DFT results

r2SCAN+rVV10 run on Fr2SbBr6 in No. 225 finished: calculated electronic band gap = 0.00 eV
hybrid DFT (HSE06) run on VAs in No. 109 finished: calculated electronic band gap = 0.00 eV [expt.: VAs (Pnma): band gap 0 eV (metallic, no gap)]
LAK run on Sr2CdBi2 in No. 36 finished: calculated electronic band gap = 0.37 eV
hybrid DFT (HSE06) run on ScIrCu6 in Fm-3m finished: calculated electronic band gap = 0.00 eV